compound & symmetry & measured & theory & remark & formation energy [eV/atom] \\
\hline
LiLa2AuO2Te2 & P-4m2 & - & DFT-PBEsol & - & -2.10 \\
WRu5Si4 & #123 & - & PET-MAD-S 1.6 (machine-learned potential) & - & -0.54 \\
Rb2NaAsCl6 & I4/m & - & r2SCAN+rVV10 & - & -1.73 \\
Li2CuO2 & #71 & formation enthalpy = -778.2 kJ/mol (powder, 298 K, oxide melt drop solution calorimetry) & DFT-r2SCAN & - & -1.55 \\
Ti3ZnGa3Ge2 & #189 & - & DFT (LDA) & doubtful: it includes the strain energy of another functional's geometry & -0.31 \\
kurnakovite (MgB3O3(OH)5·5H2O) & - & - & r2SCAN+rVV10 & - & -1.59 \\
RaCuO2 & #123 & - & r2SCAN+U & - & -1.70 \\
ZrRh2 & #62 & - & DFT-r2SCAN & - & -0.80 \\
Ga2Al3SI9 & #2 & - & DFT-r2SCAN & - & -0.70 \\
ordered Ba0.5Sr0.5Co2C2 & #97 & - & MACE-MPA-0 (machine-learned potential) & - & 0.12 \\
Na7AgTe4 & P-43m & - & r2SCAN+rVV10 & - & -0.95 \\
In2Ga4O9 & #193 & - & DFT-r2SCAN & - & -1.98 \\
AgAuS2 & #12 & - & r2SCAN+rVV10 & - & -0.10 \\
Cd2Zn4S2TeSe3 & #5 & - & DFT (LDA) & doubtful: it includes the strain energy of another functional's geometry & -0.48 \\
NbGa2Al & #139 & - & DFT-r2SCAN & - & -0.37 \\
YNb3C3 & #12 & - & DFT-r2SCAN & - & -0.61 \\
AsP & #12 & - & r2SCAN+rVV10 & - & 0.07 \\
Fe2PdSe4 & #12 & - & DFT-r2SCAN & - & -0.32 \\
TaTe4 & #130 & - & DFT-r2SCAN & - & -0.29 \\
AgCrP2S6 & #149 & - & DFT-r2SCAN & - & -0.47 \\
La7Te & Cmcm & - & DFT-r2SCAN & - & -0.42 \\
Mg7Tl & #187 & - & DFT-r2SCAN & - & -0.01 \\
NiBrF2 & #166 & - & r2SCAN+U+rVV10 & - & -1.50 \\
Tl2MnHf2Se6 & #12 & - & r2SCAN+rVV10 & - & -1.14 \\
Au3Sn2Si3P6 & #217 & - & DFT-r2SCAN & - & -0.17 \\
TiS2 & #166 & TiS2 (P-3m1): formation enthalpy = -400.8 kJ/mol, or -1.385 eV/atom (298.15 K) & r2SCAN+rVV10 & - & -1.49 \\
CaCu2Zn3 & P6/mmm & - & PET-OMAD-S (machine-learned potential) & - & -0.24 \\
K2CaH4 & #139 & - & DFT-r2SCAN & - & -0.43 \\
Co3O2(BO3) ludwigite & - & - & r2SCANh & - & -1.77 \\
Mg8Cu & #139 & - & DFT-r2SCAN & - & 0.04 \\
Cs3RhF7 & P4/mbm & - & DFT-r2SCAN & - & -2.55 \\
Y4Ir3Ga16 & #123 & - & DFT-r2SCAN & - & -0.67 \\